Calculated properties

DFT (r2SCAN) gives K3VO4 (Pnma) a volume of 16.8 Å³ per atom. In the lab, K3VO4 (I-42m) shows a volume of 17.82 Å³/atom (diffraction). DFT (r2SCAN) predicts that BaAu2O4 (Cmmm) has a volume of 17.6 Å³ per atom. In experiments on BaAu2O4 (I41/a), the volume is 15.14 Å³/atom (diffraction).